{"compound": "cubic Cl6Cs2RbRh", "space_group": "Fm-3m, No. 225", "method": "r2SCAN+rVV10", "electrons per atom (filled shells, Cs 5p)": 6.0, "band centre from the valence band top (filled shells, Cs 5p) [eV]": -6.99, "electrons per atom (filled shells, Rb 4p)": 6.0, "band centre from the valence band top (filled shells, Rb 4p) [eV]": -9.61, "electrons per atom (filled shells, Rh 4d)": 7.6, "band centre from the valence band top (filled shells, Rh 4d) [eV]": -1.90}
{"compound": "tetragonal Pt2RuV", "space_group": "P4/mmm, No. 123", "method": "r²SCAN", "plasma frequency [eV]": 5.84, "rms Fermi velocity [×10⁵ m/s]": 5.20, "resistivity times mean free path [×10⁻¹⁶ Ω m²]": 7.89, "lowest plasma frequency [eV]": 5.77, "highest plasma frequency [eV]": 5.98, "resistivity times mean free path along best axis [×10⁻¹⁶ Ω m²]": 7.48}
{"compound": "orthorhombic Cu2La2O5", "space_group": "Pbam, No. 55", "system": "+1.6% biaxial strain in the (100) plane", "method": "PBEsol", "volume [Å³ per atom]": 12.2, "experiment": "unstrained Cu2La2O5 (Pbam): volume 12.53 Å³/atom (diffraction)"}
{"compound": "AgGaP2Se6", "space_group": "P-31c", "system": "interstitial H", "method": "r2SCAN+rVV10 with HSE06 band edges", "transition level above valence band (+1/-1) [eV]": 0.85, "transition level below conduction band (+1/-1) [eV]": 0.51}
{"compound": "orthorhombic N9OSi5Y3", "space_group": "Pbcm, No. 57", "method": "HSE06", "calculated least direct gap [eV]": 4.32, "calculated band gap with spin-orbit coupling [eV]": 3.82, "experiment": "band gap 4.0 eV (powder)"}
{"compound": "orthorhombic PtS3Sr", "space_group": "Pnma, No. 62", "method": "r²SCAN", "electron density of states mass [m_e]": 5.7, "effective density of conduction states at 300 K [per cm³]": 3.4e+20, "distance to the next conduction band [eV]": 0.00, "hole mass [m_e]": 1.1, "hole density of states mass [m_e]": 1.7, "effective density of valence states at 300 K [per cm³]": 5.5e+19}
{"compound": "tetragonal B2Fe2Y", "space_group": "I4/mmm, No. 139", "method": "r²SCAN", "remark": "the magnetic order is undecided", "largest atomic moment [μB]": 1.69, "magnetisation [T]": 0.58, "size of the spin polarisation at Fermi level [%]": 8, "lead of parallel spins over the best other order [meV per magnetic atom]": 0.0}
{"compound": "monoclinic ordered BaIrAl3.5In0.5", "space_group": "P2/m, No. 10", "method": "r²SCAN", "lattice constant a [Å]": 7.865, "lattice constant b [Å]": 4.137, "lattice constant c [Å]": 8.255, "density [g/cm³]": 5.969, "mean distance to the nearest neighbour [Å]": 2.689, "β of the conventional cell [°]": 94.13}